{"formula": "V4SnN2O", "sg": "P-6m2", "case": "cell parameters taken from Ti4SnN2O", "xc": "DFT-HSE06", "calculated bandgap [eV]": 0.00}
{"formula": "indium sesquioxide", "sg": "Pnma", "xc": "DFT-HSE06", "calculated bandgap [eV]": 1.68, "lab value": "In2O3 (bixbyite): optical gap = 3.7 eV (onset of strong direct absorption, not the fundamental gap, optical absorption)"}
{"formula": "C8H6Br4", "sg": "P-1", "case": "under 6 GPa", "xc": "HSE06+D3", "calculated bandgap [eV]": 3.73}
{"formula": "RaSnO3", "sg": "Pm-3m", "xc": "DFT-HSE06", "calculated bandgap [eV]": 2.04}
{"formula": "Sn3S4Te2", "sg": "P3m1", "xc": "MS2", "calculated bandgap [eV]": 0.00}
{"formula": "LiNp4O12", "sg": "P-1", "xc": "r2SCAN+U", "calculated bandgap [eV]": 1.54}
{"formula": "K4Al3Si3O12Cl", "sg": "P-43n", "xc": "DFT-HSE06", "calculated bandgap [eV]": 6.30}
{"formula": "Yb2CuGe6", "sg": "C2/m", "xc": "DFT-r2SCAN", "calculated bandgap [eV]": 0.00}
{"formula": "Ag2HgCdF8", "sg": "F222", "xc": "DFT-HSE06", "calculated bandgap [eV]": 2.79}
{"formula": "Hf3CN2", "sg": "P-62m", "xc": "DFT-HSE06", "calculated bandgap [eV]": 0.00}
{"formula": "CaSnSiO5", "sg": "C2/c", "xc": "B3LYP", "calculated bandgap [eV]": 5.39}
{"formula": "VPt", "sg": "P4/mmm", "case": "+1.5% biaxial strain in the (100) plane", "xc": "HSE12s", "calculated bandgap [eV]": 0.00}
{"formula": "Ba3Al2N4", "sg": "Pnma", "xc": "DFT-r2SCAN", "calculated bandgap [eV]": 2.41}
{"formula": "(11-20)-oriented Zr2WVC4 surface", "sg": "R3m", "case": "slab thickness = 7.9 Å", "xc": "r2SCAN+SOC", "calculated bandgap [eV]": 0.00}
{"formula": "PdAuZn2", "sg": "Fm-3m", "xc": "DFT-r2SCAN", "calculated bandgap [eV]": 0.00}
{"formula": "CaLuAgTe3", "sg": "Pnma", "xc": "an optimally tuned hybrid with spin-orbit coupling", "calculated bandgap [eV]": 1.68}
{"formula": "C24H22N8O8Zn", "sg": "P-1", "xc": "r2SCAN+rVV10", "calculated bandgap [eV]": 2.53}
{"formula": "carborundum", "sg": "Imm2", "case": "ε_biax = +2.25% in the (010) plane", "xc": "DFT-HSE06", "calculated bandgap [eV]": 1.21, "lab value": "unstrained SiC (6H, P63mc): band gap = 3.05 eV (approximate)"}
{"formula": "Cs4AgAuSb2", "sg": "C2/m", "xc": "DFT-HSE06", "calculated bandgap [eV]": 1.67}
{"formula": "titanium(III) oxide chloride", "sg": "Pmmn", "xc": "r2SCANh", "calculated bandgap [eV]": 1.62, "lab value": "band gap = 2.0 eV (orthorhombic FeOCl type, optical spectroscopy)"}
{"formula": "Be3Te8SeO16F12", "sg": "Pm", "xc": "HSE06+D3", "calculated bandgap [eV]": 5.13}
{"formula": "Pb2SO4F2", "sg": "C2/c", "xc": "DFT-HSE06", "calculated bandgap [eV]": 5.07}
{"formula": "Yb2Sn", "sg": "P63/mmc", "xc": "DFT-HSE06", "calculated bandgap [eV]": 0.00}
{"formula": "Na2NbO2(AsO4)", "sg": "C2/c", "xc": "DFT-HSE06", "calculated bandgap [eV]": 5.00}
{"formula": "Hf5In", "sg": "P-62m", "xc": "DFT-HSE06", "calculated bandgap [eV]": 0.00}
{"formula": "Y3Sc2Ga2N7", "sg": "I4/mmm", "xc": "DFT-r2SCAN", "calculated bandgap [eV]": 0.62}
{"formula": "SrCaPb", "sg": "Pnma", "case": "[010]–[001] shear strain: +3.6%", "xc": "DFT-HSE06", "calculated bandgap [eV]": 0.67}
{"formula": "rock-salt tin monotelluride", "sg": "Fm-3m", "xc": "AM05", "calculated bandgap [eV]": 0.00, "lab value": "band gap = 0.3 eV (NaCl type)"}
{"formula": "InNiF6", "sg": "R-3", "case": "ε_[0001] = -1.5%, uniaxial", "xc": "r2SCAN+rVV10", "calculated bandgap [eV]": 0.86}
{"formula": "Cs2TlSb", "sg": "P21/m", "case": "(010) surface, 4.7 Å film", "xc": "DFT-HSE06", "calculated bandgap [eV]": 1.68}
{"formula": "lead monoxide", "sg": "Pmn21", "xc": "DFT-HSE06", "calculated bandgap [eV]": 2.55, "lab value": "PbO (α-PbO litharge, tetragonal, P4/nmm): band gap = 1.92 eV"}
{"formula": "LuCuSn", "sg": "P63mc", "xc": "DFT-r2SCAN", "calculated bandgap [eV]": 0.00}